According to hybrid DFT (HSE06), RbTlO2 (R-3m) has an electronic permittivity of 4.30, a lowest optical vibration at Γ of 69 cm⁻¹ and a highest vibration at Γ, with the longitudinal shift of 449 cm⁻¹.
According to GFN1-xTB (tight binding), WTiSSe3 (P3m1) (+3% biaxial strain in the (0001) plane) has a density of states within about 0.2 eV of the Fermi level of 0.343 states/eV per atom, an energy relative to the unstrained cell of 15.68 meV/atom and a mean in-plane stress, positive in tension of 4.337 GPa.
According to DFT (r2SCAN), NaLuPd6B2 (Fm-3m) has a density of 9.49 g/cm³, a cohesive energy of 4.70 eV/atom and a states at Fermi level of 0.76 per eV per atom.
At the PET-OMAD-S (machine-learned potential) level, WMoC (I-4m2) shows a lowest optical phonon at the zone centre (negative if imaginary) of 108.8 cm⁻¹.
According to DFT (r2SCAN), GdMg2 (Fd-3m) has a density of 4.28 g/cm³, an energy above competing phases of -12 meV/atom, a cohesive energy of 2.59 eV/atom and a states at Fermi level of 0.75 per eV per atom.
According to PET-MAD-S 1.6 (machine-learned potential), fluorite-type AuGa2 has an energy of formation of -0.24 eV per atom.
According to optB88-vdW, LaCu2 (P6/mmm) (at 10 GPa) has a density of states within about 0.2 eV of the Fermi level of 0.601 states/eV per atom and a mean Fermi velocity of 5.365 10⁵ m/s.
According to r2SCAN+rVV10, LaPt (Fm-3m) has a volume of 26.6 Å³ per atom.
According to DFT-LDA, ordered Ga0.5Al0.5N (P3m1) (uniaxially strained by -1.5% along [11-20]) has a lattice constant a of 3.124 Å, a lattice constant c of 5.074 Å, a density of 4.879 g/cm³, a mean distance to the nearest neighbour of 1.892 Å, a shortest distance from Ga to its first shell of neighbours of 1.912 Å and a longest distance from Ga to its first shell of neighbours of 1.942 Å.
According to DFT (r2SCAN), NaAlO2 (I-42d) has a net moment of 0.00 μB per atom.
At the r2SCAN+rVV10 level, CaCuP (P63/mmc) shows a net moment of 0.00 μB per atom.
At the r2SCAN+rVV10 level, Tb5O4I3Cl4 (P3) shows an energy of formation of -3.04 eV per atom.
At the DFT (PBEsol) level, ordered Na2Si0.5Ge0.5O3 (Cm) shows a calculated band gap of 3.34 eV.
According to r2SCAN+rVV10, Cs3CdI5 (I4/mcm) has a density of 4.51 g/cm³, an energy above competing phases of -2 meV/atom and a cohesive energy of 2.67 eV/atom.
According to r2SCAN+rVV10, Rb2Be2O3 (P21/c) has a density of 3.22 g/cm³, an energy above competing phases of 54 meV/atom and a cohesive energy of 4.84 eV/atom.
According to r2SCAN+rVV10, Ac3ZrBi2Sb3 (P63/mcm) has a density of 9.07 g/cm³, an energy above competing phases of -29 meV/atom, a cohesive energy of 4.61 eV/atom and a states at Fermi level of 0.33 per eV per atom.
According to r2SCAN+rVV10, Mg2PbBi2 (P-3m1) has a mean electron mass of 0.10 electron masses.
At the DFT (PBE) level, CuAsTe2 (P63mc) shows a mean electron mass of 0.09 electron masses.
Measurements on TaC (Fm-3m) find a volume of 11.04 Å³/atom (diffraction). According to AM05, B1 TaC has a volume of 10.9 Å³ per atom.
At the SCAN level, GaAl2P2As (I-4m2) shows a lowest optical phonon at the zone centre (negative if imaginary) of 103.0 cm⁻¹.
At the a fit to the RPA's screening (on r2SCAN's bands) level, BeGa2S4 (I-42m) shows an inverse range of the screening of 1.28 Å⁻¹.
According to DFT (r2SCAN), ThMnNi4 (P-6m2) has a density of 10.04 g/cm³, a cohesive energy of 4.94 eV/atom and a states at Fermi level of 0.669 per eV per atom.
When BiSiTe3 (R-3) is measured, the band gap is 0.25 eV (infrared absorption edge). At the hybrid DFT (HSE06) level, BiSiTe3 (R-3) shows a calculated band gap of 1.24 eV.
At the DFT (r2SCAN) level, BaPdO2 (Cmcm) shows an electronic permittivity of 5.11.
According to hybrid DFT (HSE06), orthorhombic LaInO3 has a calculated band gap of 4.31 eV.
According to r2SCAN+rVV10, TlInCl4 (I-42m) has a net moment of 0.00 μB per atom.
According to DFT (r2SCAN), U2Os3Si (P63/mmc) has a density of 17.58 g/cm³, a cohesive energy of 7.08 eV/atom and a states at Fermi level of 1.00 per eV per atom.
According to DFT (PBE), BaFeNiAs2 (P4/nmm) has a net moment of 0.00 μB per atom.
According to HSEsol, LiNbI2Br4 (P1) has a volume of 32.2 Å³ per atom.
At the r2SCAN+rVV10 level, CuZnTlP4 (F222) shows a net moment of 0.00 μB per atom.
At the DFT (PBE) level, Cr2Os (Fd-3m) shows a net moment of 0.00 μB per atom.
At the r2SCAN+U level, Li2VO3 (Fddd) shows an energy of formation of -2.46 eV per atom.